{"compound": "hexagonal La3Ni2IrAl3", "space_group": "No. 189", "method": "r²SCAN", "ρ_calc [g/cc]": 7.28, "cohesive energy (E_coh) [eV per atom]": 4.95, "DOS at EF [per eV per atom]": 0.567}
{"compound": "tetragonal Ra2GaO3Cl", "space_group": "No. 129", "method": "r²SCAN", "V/N [Å^3/atom]": 19}
{"compound": "zincblende BP", "system": "+1.5% biaxial strain in the (110) plane", "method": "GFN1-xTB (tight binding)", "average electron effective mass [m0]": 0.53, "expt.": "unstrained BP (zincblende, F-43m): electron mass 0.67 m_e (300 K)"}
{"compound": "cubic RuBe", "space_group": "No. 221", "method": "GGA-PBE", "V/N [Å^3/atom]": 11}
{"compound": "BaCd2P2", "space_group": "P-3m1", "method": "GGA-PBEsol", "a-axis length [Å]": 4.374, "unit-cell edge length c [Å]": 7.469, "ρ_calc [g/cc]": 5.690, "⟨dNN⟩ [Å]": 2.755, "expt.": "a = 4.402 Å (powder, Guinier X-ray diffraction)"}
{"compound": "AlB2-type HfB2", "method": "GGA-PBE", "V/N [Å^3/atom]": 10, "expt.": "volume 9.90 Å³/atom (diffraction)"}
{"compound": "alpha-B", "space_group": "No. 166", "system": "at 7.5 GPa", "method": "GGA-PBEsol", "wavenumber of the lowest-lying optical phonon at the Brillouin zone centre (negative if imaginary) [cm^-1]": 488.1, "lattice thermal conductivity at room temperature, averaged over x, y and z [W m⁻¹ K⁻¹]": 128.9, "κL perpendicular to c at room temperature [W m⁻¹ K⁻¹]": 101.0, "c-axis component of the lattice thermal conductivity tensor at room temperature [W m⁻¹ K⁻¹]": 184.8, "isotropic average of the lattice thermal conductivity tensor at room temperature in the absence of isotopic disorder [W m⁻¹ K⁻¹]": 151.7, "expt.": "B (β-B, R-3m) at ambient pressure: thermal conductivity 27 W/(m K)"}
{"compound": "rhombohedral NaPt4In4", "space_group": "No. 166", "method": "r²SCAN", "V/N [Å^3/atom]": 19}